First-principles data

With r2SCAN with HSE06 band edges, we obtain for antisite Ba on the Sc sublattice in AgBaS3Sc (No. 62) (at the chemical potential limit most favorable to the defect) (remark: further charges may be stable) a defect formation enthalpy with the Fermi energy at midgap of 1.42 eV.
Calculations on AsP3 (R3m) (-1.5% biaxial strain in the (0001) plane) with DFT-LDA yield a theoretical electronic band gap of 0.00 eV.
Calculations on Zn3Be12GeSe16 (I-43m) with r2SCANh yield a theoretical fundamental gap including spin–orbit effects of 1.81 eV, a D_calc of 4.50 g/cc and an E_hull (compound itself excluded from the hull) of 88 meV per atom.
With r2SCAN meta-GGA, we obtain for double perovskite Ca2GaNbO6 (at T = 300 K) a phonon frequency below which 50% of the heat is carried for a grain size of 100 nm of 99 1/cm and a phonon frequency below which 90% of the heat is carried for a grain size of 100 nm of 282 1/cm.
With r2SCAN meta-GGA, we obtain for CeHS (No. 194) an electron occupation of the 5d subshell per cerium atom of 1.8, an electron occupation of the 4f subshell per cerium atom of 1.2, a centroid of the occupied Ce 4f PDOS (E_VBM = 0) of -0.49 eV, an electron occupation of the 1s subshell per hydrogen atom of 1.1, a centroid of the occupied H 1s PDOS (E_VBM = 0) of -3.74 eV and an electron occupation of the 3p subshell per sulfur atom of 4.6.
With r2SCAN+rVV10, we obtain for Fm-3m HfC(100) on Fm-3m LaTe(100) an interface separation energy of 1.23 J/m², a minimum atom–atom distance between film and substrate of 2.65 Å and a ΔΦ (HfC relative to LaTe) of 1.36 eV.
With an estimate of Ce³⁺'s light (PBEsol ΔSCF and a learned potential's force constants, scaled to measurement), we obtain for LaGdO3 (Pnma) (site: Gd) a predicted energy of the 5d–4f luminescence of Ce³⁺ of 2.46 eV.
With r2SCAN meta-GGA, we obtain for calcium iridate (No. 63) a light transmittance τv of a 10 nm layer of 89 %, a hyperbolic spectral bandwidth Δ(ħω) of 0.58 eV and a mean imaginary dielectric constant ε₂ due to interband transitions at wavelengths of 800 to 2500 nm of 7.0.
Calculations on Hf3Pt5 (No. 55) (in the unit cell of Hf3Rh5) with vdW-DF-cx (remark: doubtful: the average over energy may be far from the value at the Fermi level itself, and can even change the other way) yield a density of states within about 0.4 eV of the Fermi energy of 0.557 states/eV per atom.
With r2SCAN meta-GGA, we obtain for Rb2B4O5(OH)4·H2O (No. 2) a V/N of 10.8 Å³/atom.
With r2SCAN+rVV10, we obtain for Au8Ba3Bi3 (No. 12) a mean atoms-in-molecules (AIM) charge on Ba of 1.35 e, a mean atoms-in-molecules (AIM) charge on Au of -0.57 e and a mean atoms-in-molecules (AIM) charge on Bi of 0.17 e.
With r2SCAN meta-GGA, we obtain for the (110) facet of spodumene (AlLiO6Si2) a surface IP of 7.93 eV.